Values from experiment

Ca (α, Fm-3m, 4 atoms per cell, 299 K) by measurement -> unit cell volume 174.5 Å³
SiC (8H1 (ccch stacking), P63mc, 16 atoms per cell) by measurement -> unit cell volume 165.4 Å³
LaTa3O9 (Pnma, 52 atoms per cell, diffraction) by measurement -> unit cell volume 629.7 Å³
LaCoO3 (rhombohedral perovskite, R-3c, 30 atoms per cell, powder, hexagonal axes, X-ray diffraction) by measurement -> unit cell volume 336.2 Å³